2H-CrS$_{2}$ by rev-vdW-DF2 => unit-cell parameter a 3.030 Å, length of lattice vector c 12.20 Å, calculated density 3.975 g/cc, average nearest-neighbor distance 2.284 Å, average bond length from Cr to its 6 closest atoms 2.284 Å
MoRu$_{3}$ in #25 by r2SCAN => unit-cell parameter a 2.749 Å, cell parameter along the b axis 4.332 Å, length of lattice vector c 4.717 Å, calculated density 11.80 g/cc, average nearest-neighbor distance 2.676 Å, smallest first-neighbour distance of ruthenium 2.666 Å
tetragonal γ-LiAlO$_{2}$ by PBE+D3 => unit-cell parameter a 5.161 Å, length of lattice vector c 6.248 Å [expt.: a = 5.181, c = 6.309 Å (γ-NaAlO2 type)]
TmAu$_{3}$ in #59 by BEEF-vdW => unit-cell parameter a 5.053 Å, cell parameter along the b axis 6.199 Å, length of lattice vector c 5.175 Å [expt.: a = 5.068, b = 6.03, c = 4.93 Å (diffraction, on the paper's own axes)]
NiBi$_{2}$F$_{8}$, two-dimensional crystal by r2SCAN => unit-cell parameter a 3.492 Å, cell parameter along the b axis 19.30 Å, thickness between the outermost atoms 2.823 Å
K$_{2}$CdTiO$_{4}$ in #82 by r2SCAN => unit-cell parameter a 5.907 Å, length of lattice vector c 7.943 Å, calculated density 3.625 g/cc, average nearest-neighbor distance 2.094 Å
Ba$_{2}$GeSe$_{4}$ in #40, (001) in-plane biaxial strain of -1.6% by r2SCAN => unit-cell parameter a 10.55 Å, cell parameter along the b axis 10.89 Å, length of lattice vector c 7.865 Å, calculated density 4.877 g/cc, average nearest-neighbor distance 2.591 Å, smallest first-neighbour distance of barium 3.141 Å
Sr$_{2}$MgAu$_{4}$In$_{3}$ in #21, lithium substitutional on gold (site 1 of 3), 1 out of 12 by r2SCAN => unit-cell parameter a 6.627 Å, cell parameter along the b axis 6.601 Å, length of lattice vector c 11.31 Å, average distance from the dopant site to its 4 nearest neighbors 2.755 Å, volume change per atom -0.289 %
Ti5N4 in I4/m by PBEsol => unit-cell parameter a 6.643 Å, length of lattice vector c 4.215 Å, calculated density 5.273 g/cc, average nearest-neighbor distance 2.018 Å
Nb2W3Si3C8 in P3m1 by r2SCAN => unit-cell parameter a 3.176 Å, length of lattice vector c 22.41 Å
Ta2V3Co in R-3m by r2SCAN => unit-cell parameter a 4.925 Å, length of lattice vector c 12.23 Å
orthorhombic ZnGeN2 in Pna21 by MS2 => unit-cell parameter a 5.443 Å, cell parameter along the b axis 6.419 Å, length of lattice vector c 5.186 Å [expt.: a = 5.467, b = 6.446, c = 5.191 Å (powder XRD, on the paper's own axes)]
Sn$_{5}$CdTe$_{6}$ in #12, uniaxial [010] strain of +1% by r2SCAN => unit-cell parameter a 7.720 Å, cell parameter along the b axis 13.54 Å, length of lattice vector c 7.726 Å, calculated density 6.425 g/cc, average nearest-neighbor distance 3.125 Å, smallest first-neighbour distance of tellurium 3.088 Å
BaLa$_{2}$Co in #164 by PBEsol => unit-cell parameter a 4.058 Å, length of lattice vector c 9.645 Å, calculated density 5.723 g/cc, average nearest-neighbor distance 3.070 Å, average bond length from Co to its 6 closest atoms 2.740 Å
rock-salt AgCl in #225 by LAK => unit-cell parameter a 5.681 Å [expt.: a = 5.558 Å (rock salt)]
K$_{2}$LiGaF$_{6}$ in #225, strontium substitutional on potassium, 1 out of 6 by HSE06 => unit-cell parameter a 8.084 Å, average distance from the dopant site to its 12 nearest neighbors 2.764 Å, volume change per atom 3.029 %
Ca4IrO6 in R-3c, In substituting for Ca (8-fold site), 1 in 16 by r2SCAN => unit-cell parameter a 9.373 Å, length of lattice vector c 11.10 Å, average distance from the dopant site to its 8 nearest neighbors 2.457 Å, volume change per atom -0.060 %
MgHfZrPd in #99 by r2SCAN => unit-cell parameter a 3.266 Å, length of lattice vector c 7.443 Å, calculated density 8.373 g/cc, average nearest-neighbor distance 2.868 Å, average bond length from Mg to its 13 closest atoms 3.096 Å
Ga$_{2}$Al$_{4}$N$_{5}$As in #156 by r2SCAN => unit-cell parameter a 3.221 Å, length of lattice vector c 16.38 Å, calculated density 4.426 g/cc, average nearest-neighbor distance 1.946 Å
KVO$_{3}$ in #57 by PBEsol => unit-cell parameter a 5.175 Å, cell parameter along the b axis 10.643 Å, length of lattice vector c 5.669 Å [expt.: a = 5.176, b = 10.794, c = 5.68 Å (diffraction, on the paper's own axes)]
MnPd$_{5}$Bi in #123 by PBEsol => unit-cell parameter a 3.913 Å, length of lattice vector c 7.663 Å
W$_{10}$O$_{29}$ in #10 by B3LYP => unit-cell parameter a 12.113 Å, cell parameter along the b axis 3.790 Å, length of lattice vector c 23.869 Å, angle between the a and c axes 94.13 ° [expt.: a = 12.08, b = 3.782, c = 23.62 Å (polycrystal, powder X-ray diffraction, on the paper's own axes)]
Zr2Nb, (100) film, about 8 Å thick by PBEsol => unit-cell parameter a 3.308 Å, cell parameter along the b axis 11.30 Å, average nearest-neighbor distance 2.857 Å, thickness between the outermost atoms 6.462 Å
IrPb$_{2}$ in #225 by r2SCAN => unit-cell parameter a 6.638 Å, calculated density 13.77 g/cc, average nearest-neighbor distance 2.874 Å